{"formula": "Y8RuPd2", "sg": "C2/m", "xc": "r²SCAN", "shortest Y–Pd bond length [Å]": 2.77, "shortest Y–Ru bond length [Å]": 2.90}
{"formula": "strontium hafnate", "sg": "R-3c, no. 167", "xc": "DD-RSH-CAM", "theoretical direct gap E_g,dir [eV]": 7.207, "observed": "SrHfO3 (Pnma): band gap 6.1 eV (film, spectroscopic ellipsometry)"}